Calculations on hexagonal MnS [P6_3/mmc] with r²SCAN+U yield a volume per atom of 17.7 Å³/atom. When MnS (F-43m) is measured, the volume is 21.95 Å³/atom (diffraction).
With PET-OMat-S (machine-learned potential), we obtain for Ti2CrCN2 [Fmm2] (at 8 GPa) a volume per atom of 9.2 Å³/atom.
Calculations on monoclinic PrBi3Se6 [P2_1/m] with r²SCAN+rVV10 yield a volume per atom of 29.0 Å³/atom.
With r²SCAN, we obtain for tetragonal Ni2PtSn [P4/mmm] a volume per atom of 13.9 Å³/atom.
Calculations on rhombohedral Y3VO6 [R-3] with r²SCAN+U yield a volume per atom of 13.6 Å³/atom.
Calculations on monoclinic CuNiO2 [C2/m] with HSE yield a volume per atom of 9.6 Å³/atom.
Calculations on Y5Ru3 [P63/mcm] with r²SCAN yield a volume per atom of 23.2 Å³/atom.
Calculations on orthorhombic Ni3Cu [Pmm2] with PET-OMat-S (machine-learned potential) yield a volume per atom of 11.0 Å³/atom.
With PET-OMat-S (machine-learned potential), we obtain for monoclinic Zn2Pd3PtSi4 [C2] a volume per atom of 16.4 Å³/atom.
Calculations on rhombohedral PrCrO3 [R-3c] with r²SCAN yield a volume per atom of 11.5 Å³/atom. When PrCrO3 (Pm-3m) is measured, the volume is 11.77 Å³/atom (diffraction).
Calculations on KBa2LaF8 [I-4m2] with r²SCAN yield a volume per atom of 18.5 Å³/atom.
With r²SCAN+U, we obtain for monoclinic Ni2Co(PO4)2 [P2_1/c] a volume per atom of 10.8 Å³/atom.
With GGA-PBEsol, we obtain for Sr2PdPtAs2 [Pc] a volume per atom of 22.7 Å³/atom.
Calculations on Sc6Sn2SiTe3 [C2/m] with GGA-PBEsol yield a volume per atom of 23.8 Å³/atom.
With HSE, we obtain for K2Sn2S5 [C2/c] a volume per atom of 27.2 Å³/atom.
Calculations on orthorhombic ordered Mg0.5Zn0.5O [Pmn2_1] with DFT-LDA yield a volume per atom of 11.6 Å³/atom.